Compound  Symmetry  Case  Theory  Remark  Result  measured
triclinic TiCuPSe5  P-1  missing titanium atom, Wyckoff 2i, x = 0.23, y = 0.5, z = 0.5, growth conditions giving the defect its lowest formation energy  r2SCAN+rVV10 with HSE06 band edges  further charges may be stable  charge-state -4 formation energy (EF at the VB maximum) 5.21 eV  -
monoclinic PuNpK2N4  P2/m  -  r2SCAN shifted to the HSE06 gap  -  calculated blueshift of the absorption onset from the bandgap 0.11 eV; direct optical absorption onset E_onset at 10 μm⁻¹ 1.63 eV; direct optical absorption coefficient α at λ = 589 nm 15 per μm; ideal solar cell efficiency for a 0.5 μm thick absorber with direct absorption only 29.8 %  -
rhombohedral Na3TeO3F3  R3  external pressure of 12 GPa  HSE06+BSE  -  electron–hole binding energy of the lowest direct excitonic state 2.243 eV; lowest dipole-allowed exciton energy 3.212 eV; BSE refractive index at 589 nm 1.669  -
3C-SiC  -  migration of the cobalt interstitial, q = +1, unpaired electrons: 2  HSE  this method missed its lab check  three-dimensional diffusion barrier 2.18 eV  -
orthorhombic Pd3NaSi2  Imm2  -  r²SCAN  -  reflectance at a wavelength of 450 nm 43 %; reflectance at a wavelength of 550 nm 48 %; reflectance at a wavelength of 633 nm 54 %; reflectance at a wavelength of 650 nm 55 %  -
monoclinic PuCoF5  C2/c  -  r2SCAN+U shifted to the HSE06 gap  -  long-wavelength index of refraction 1.51; optical dielectric constant 2.27; RI at 589 nm 1.52; long-wavelength birefringence 0.033; 589 nm birefringence 0.035; Abbe number (νd) 70  -
monoclinic ZrO2  -  migration of the germanium interstitial, q = 0  r²SCAN  this method missed its lab check  E_mig (within the (1 0 0) plane) 2.63 eV  -
tetragonal SnIn2Te  I-42d  p-type carriers  r2SCAN with spin–orbit coupling  The undoped crystal's own electrons and holes change the coefficient by 10 μV/K or more up to 10¹⁹ per cm³ at 300 K, up to 10¹⁹ at 600 K and up to 10²⁰ at 900 K, and the second set's often at heavier doping and lower temperature too. Those values, of which some even have their sign reversed, hang on the gap, and on giving electrons and holes the same relaxation time. r2SCAN usually makes a gap too narrow. HSE06 gives these bands a gap of 0.19 eV  thermoelectric power (TEP) at 900 K with doping of 1e+18 per cubic centimetre -65 μV K⁻¹; thermoelectric power (TEP) at 900 K with doping of 1e+19 per cubic centimetre 39 μV K⁻¹; thermoelectric power (TEP) at 900 K with doping of 1e+20 per cubic centimetre 214 μV K⁻¹; thermoelectric power (TEP) at 900 K with doping of 1e+21 per cubic centimetre 96 μV K⁻¹  -
rhombohedral MgGe2  R-3m  -  PET-OMat-S (machine-learned potential)  -  G_Hill 27.81 GPa; E_VRH 69.83 GPa; elastic stiffness coefficient c11 89.29 GPa; elastic stiffness coefficient c12 21.17 GPa; elastic stiffness coefficient c13 31.83 GPa; elastic stiffness coefficient c33 80.48 GPa  -
orthorhombic PdLaGe2  Immm  -  r²SCAN  -  imaginary part of the interband dielectric function at 0.5 eV 46; imaginary part of the interband dielectric function at 0.75 eV 30; imaginary part of the interband dielectric function at 1 eV 29; imaginary part of the interband dielectric function at 1.25 eV 25; imaginary part of the interband dielectric function at 1.5 eV 22; imaginary part of the interband dielectric function at 2 eV 17  -
trigonal ZnSb2O6  P-31m  -  r2SCAN shifted to the HSE06 gap  -  n(E ⊥ c) at 589 nm 2.00; RI at 589 nm (along c) 1.93  -
cubic SiI4  Pa-3  -  revTPSS  it relaxed far from the starting structure  atomic volume 70.6 Å^3/atom  volume 42.98 Å³/atom (diffraction)
Cu2InBS4  I-4  -  r²SCAN  -  elastic stiffness C11 125 GPa; elastic stiffness C12 69.1 GPa; elastic stiffness C13 77.4 GPa; elastic stiffness C33 133 GPa; elastic stiffness C44 50.8 GPa; elastic stiffness C66 48.9 GPa  -
trigonal Ba2NH  P-3m1  substitutional sulfur on the nitrogen site, 1 of 9 replaced  r²SCAN  -  calculated largest Eg near the Fermi energy 1.781 eV; calculated energy separation between the highest filled and lowest empty states 0.000 eV  -
hexagonal Ni3Pr7  P63mc  -  r²SCAN  -  intraband plasma frequency 1.81 eV; root-mean-square Fermi velocity 1.90 ×10⁵ m/s; resistivity–mean free path product (ρλ) 30.4 ×10⁻¹⁶ Ω m²; lowest free-carrier plasma energy 1.70 eV; maximum Drude plasma frequency 2.02 eV; ρλ product along the best axis 24.8 ×10⁻¹⁶ Ω m²  -
tetragonal ordered AlAs0.8P0.2  I-4  -  PET-OMAD-S (machine-learned potential)  -  elastic stiffness coefficient c44 49.18 GPa; VRH Poisson's ratio 0.274; empirically estimated Vickers hardness 5.640 GPa; longitudinal wave velocity of the polycrystalline aggregate 5.893 km s⁻¹; polycrystalline transverse sound velocity 3.288 km s⁻¹; θD from elastic constants 386.8 K  -
La2Pt8Sb  Amm2  -  r²SCAN  -  hyperbolic bandwidth 0.00 eV; mean ε2 over 800–2500 nm (interband only, no Drude term) 45  -
rhombohedral WBi6O12  R-3  -  r²SCAN  -  bulk modulus divided by modulus of rigidity 2.39; longitudinal sound velocity 3.37 km s⁻¹; S-wave velocity VS 1.75 km s⁻¹; average sound speed v_avg 1.95 km s⁻¹; characteristic Debye temperature Θ 233 K; minimum lattice thermal conductivity κ_min 0.61 W m-1 K-1  -
rhombohedral Ni15Y15PbTlO56  R-3m  -  r2SCAN+U  -  ΔEf -2.12 eV per atom  -
monoclinic PtCu2Y2Sr2BaO10  Cm  -  Boltzmann equation in the hybrid HSE06  -  ratio of coherences' conductivity κC to total lattice thermal conductivity at 300 K (Boltzmann equation, HSE06) 25.02 %; average phonon broadening relative to mode frequency at 300 K from the BTE with the HSE06 hybrid functional 3.98 %  -
trigonal FeCa2SrH8  P-3m1  -  HSE  -  calculated bandgap energy 3.39 eV  -
monoclinic AsSeF  P21/c  substitutional zirconium on the arsenic site  the study of a defect in HSE06 (with r2SCAN+rVV10's lattice and size correction)  -  Zr donor level below the conduction band minimum (HSE06) 0.96 eV; HSE06 energy separation between the deepest defect level and the nearest band edge 0.96 eV  -
a-Al2O3-GeO2-SrO (36.1 mol% Al2O3 and 15 mol% SrO, balance GeO2)  -  -  r2SCAN+rVV10  a learned potential made the glass  mass density (ρ) 3.854 g/cm3; E 98.214 GPa; mean cation coordination number 4.846; mean bond length ⟨d⟩ 1.945 angstrom; ΔE_form -2.637 eV per atom  -
monoclinic MnCoLaSrO6  Cm  -  r2SCAN+U  -  magnetization M 0.00 μB per atom  -